First-principles data

compound & symmetry & case & method & remark & result & lab value \\
\hline
Sc4O4SeS2 & Amm2 & - & r2SCAN & - & bulk modulus 116 GPa & - \\
CoCr2V3 & P4/mmm, #123 & - & r2SCAN & - & density 7.08 g/cm³ & - \\
AmO16V4Y3 & C222, #21 & - & r2SCAN & - & effective density of valence states at 300 K 1.3e+21 per cm³; distance to the next valence band of its spin 0.09 eV; distance to the valence top of the other spin 2.14 eV & - \\
Au2Na3Sn4 & C2/m, #12 & - & r2SCAN & - & colour CIELAB (L*) 79; colour CIELAB (a*) -3; colour CIELAB (b*) -4; colour CIELAB (C*) 5 & - \\
B2N4PSc3 & I-4m2, #119 & - & r2SCAN & - & hole mass (harmonic mean over directions) 0.613 m_e & - \\
Y6GeBi2Te3 & C2/m & - & r2SCAN+rVV10 & - & states at Fermi level with spin-orbit coupling 0.34 per eV per atom & - \\
KMoNbO6 & P4_1, #76 & - & r2SCAN+rVV10 & - & volume 15.7 Å³/atom & - \\
cubic calcium fluoride (110) on a cubic tantalum (110) substrate & - & - & r2SCAN+rVV10 & an idealized interface; this method failed its lab check & inverse interface capacitance with relaxed ions -1.7 m²/F; added equivalent oxide thickness with relaxed ions -0.6 Å & - \\
Pd3RuSc4 & P4/mmm, #123 & - & r2SCAN & - & electron phonon coupling lambda 0.22; three lowest branches share of lambda 34 %; superconducting temperature 0.00 K; superconducting temperature anisotropic 0.00 K; Sommerfeld coefficient with phonon enhancement 10 mJ/(K² mol of formula units); states of both spins at Fermi level 0.45 per eV per atom & - \\
chalcopyrite Ga0.5Al0.5As & - & - & r2SCAN & - & bulk modulus 74 GPa & - \\
AuEu & Pnma, #62 & - & r2SCAN & - & field gradient Vzz (Eu) 6.18 ×10²¹ V/m²; field gradient's asymmetry (Eu) 0.80; quadrupole coupling size (Eu) 135 MHz; highest NQR line (Eu) 36.9 MHz & - \\
Y3Pt4Ge6 & P21/m & neutral Ge vacancy, site 2e at 0.38 0.25 0.5, Ge-rich & r2SCAN & - & unrelaxed formation energy 1.00 eV; change of net moment 0.0 μB & - \\
Cs3F5Pd (001) surface & P4/mbm, #127 & - & r2SCAN+rVV10 & - & surface energy 0.42 J/m2 & - \\
CH4P2Te & P2_12_12, #18 & under an applied pressure of 0.5 GPa & HSE12s & - & calculated band gap 0.87 eV & - \\
LaNiO3 & R-3c, #167 & +3% (0001) biaxial strain & SevenNet-0 (machine-learned potential) & - & volume 12.1 Å³/atom & unstrained LaNiO3 (R-3c): volume = 11.25 Å³/atom (diffraction) \\
Rb2PtCl4F2 & I4/mmm & - & r2SCAN+rVV10 & - & distance to the next valence band 0.00 eV & - \\
BInNbTi2 & P4/mmm, #123 & - & r2SCAN & - & resistivity from phonons at 300 K (in the basal plane) 93.18 μΩ cm; resistivity from phonons at 300 K (along c) 68.64 μΩ cm; electron-phonon coupling constant λ 0.606; electrons' mean free path at 300 K 2.119 nm & - \\
CrO4Zn & P2_1/c, #14 & - & r2SCAN shifted to the HSE06 gap & - & refractive index at 589 nm (at 9° from a) 2.29; refractive index at 589 nm (along b) 2.30; refractive index at 589 nm (nearly perpendicular to the ab plane) 2.33 & - \\
Ga2In5Sn & P-1, #2 & - & r2SCAN & - & width of hyperbolic range 0.00 eV; mean interband ε2 from 800 to 2500 nm 71 & - \\
SSc4SiTe2 & P2/m, #10 & - & r2SCAN & - & states at Fermi level with spin-orbit coupling 0.43 per eV per atom & - \\
ordered CdTe0.875Se0.125 & F-43m, #216 & Se_Cd defect, 16e Wyckoff site, (x, y, z) = (0.13, 0.13, 0.13) & DD-RSH-CAM & further charges may be stable & emission width at 300 K (electron capture at charge +1) 0.39 eV & - \\
In4MgRh & Pmma, #51 & - & r2SCAN & - & electrons per atom (filled shells, Rh 4d) 8.5; band centre from the Fermi level (filled shells, Rh 4d) -2.63 eV; electrons per atom (filled shells, In 5s) 1.1; band centre from the Fermi level (filled shells, In 5s) -5.72 eV; electrons per atom (filled shells, In 5p) 2.2; band centre from the Fermi level (filled shells, In 5p) -3.37 eV & - \\
ClO2Rb & Cmcm, #63 & +1% (001) biaxial strain & r2SCAN & - & lowest optical phonon at the zone centre (negative if imaginary) 24.91 cm⁻¹; mean electronic relative permittivity 2.431; long-wavelength refractive index (mean over directions) 1.559 & - \\
HfSnO4 & Cmmm & N on O's site, site 4i at 0 0.31 0 & HSE06 & further charges may be stable & transition level above valence band (0/-1) 2.33 eV; transition level below conduction band (0/-1) 1.78 eV & - \\
MnO4V2 & I4_1/a, #88 & - & r2SCAN+U & - & effective density of valence states at 300 K 2.5e+21 per cm³; distance to the next valence band of its spin 0.00 eV; distance to the valence top of the other spin 0.77 eV & - \\
Ca3InPd8 & R3m, #160 & - & r2SCAN & - & reflectance (450 nm) 55 %; reflectance (550 nm) 56 %; reflectance (633 nm) 62 %; reflectance (650 nm) 63 % & - \\
ZnAlON & Pmc21 & Al on Zn's site, in equilibrium with the phases into which the crystal would decompose & r2SCAN with HSE06 band edges & - & formation energy with Fermi level in mid gap 0.14 eV & - \\
Sr2MgRhO5 & Cmc21 & - & r2SCAN & - & magnetisation 0.10 T & - \\
In2NiO6Pb & R3, #146 & - & r2SCAN+U & - & sizes of spin moments (with spin-orbit coupling, Ni) 1.70 μB & - \\
Li16Mn7O48Te8Zr & R3, #146 & - & r2SCAN+U & - & volume 9.6 Å³/atom & - \\
CaCrO10Si4 & P4/ncc, #130 & T/K = 300 & r2SCAN+U & - & frequency below which heat is carried (90%) 408 cm-1 & - \\
Na2AuP & Cmcm & - & r2SCAN & - & field gradient Vzz (Na) -0.85 ×10²¹ V/m²; field gradient's asymmetry (Na) 0.47; quadrupole coupling size (Na) 2.14 MHz; highest NQR line (Na) 1.11 MHz; field gradient Vzz (P) -3.11 ×10²¹ V/m²; field gradient's asymmetry (P) 0.41 & - \\